DFT results

compound	space group	functional	remark	result	measured
manganous chloride	P2/m, No. 10	PBE	-	largest atomic moment 4.33 μB; magnetisation 0.28 T; lead of parallel spins over the best other order -48 meV per magnetic atom	-
AsCrTe3	C2/m, No. 12	r²SCAN+rVV10	-	largest atomic moment 3.21 μB; magnetisation 0.00 T; lead of parallel spins over the best other order -2.3 meV per magnetic atom	-
LaRu3Si2	Imma, No. 74	r2SCAN	-	largest atomic moment 0.07 μB; magnetisation 0.01 T; size of the spin polarisation at Fermi level 1 %; lead of parallel spins over the best other order 0.2 meV per magnetic atom	-
FeLiO8Pt3	R-3m, No. 166	r2SCAN	-	largest atomic moment 3.97 μB; magnetisation 0.00 T; lead of parallel spins over the best other order -6 meV per magnetic atom	-
spinel cobaltosic oxide	-	PBE	-	largest atomic moment 2.13 μB; magnetisation 0.00 T; lead of parallel spins over the best other order -30 meV per magnetic atom	ordered moment = 3.02 μB (normal spinel, for Co)
Fe4Rh3Ru	Cmmm, No. 65	r2SCAN	-	largest atomic moment 3.45 μB; magnetisation 1.97 T; size of the spin polarisation at Fermi level 53 %; lead of parallel spins over the best other order 39 meV per magnetic atom	-
SnTi3	Pm-3n, No. 223	PBE	-	largest atomic moment 0.13 μB; magnetisation 0.09 T; size of the spin polarisation at Fermi level 6 %; lead of parallel spins over the best other order 0.8 meV per magnetic atom	-
NbSn13	P4/m, No. 83	r2SCAN	the magnetic order is undecided	largest atomic moment 0.27 μB; magnetisation 0.01 T; size of the spin polarisation at Fermi level 1 %; lead of parallel spins over the best other order 1 meV per magnetic atom	-
Fe4KP4Sr	Cmmm, No. 65	r2SCAN	-	largest atomic moment 2.52 μB; magnetisation 0.00 T; size of the spin polarisation at Fermi level 0.0 %; lead of parallel spins over the best other order -165 meV per magnetic atom	-
MnGaAs2	I-42d	r2SCAN	-	largest atomic moment 3.89 μB; magnetisation 0.50 T; size of the spin polarisation at Fermi level 100 %; lead of parallel spins over the best other order 71 meV per magnetic atom	-
AgAs3Li4Mn2	Imm2, No. 44	HSE06	-	largest atomic moment 4.28 μB; magnetisation 0.00 T; lead of parallel spins over the best other order -296 meV per magnetic atom	-
La2In	P63/mmc	r2SCAN	-	largest atomic moment 0.39 μB; size of the spin polarisation at Fermi level 60 %	-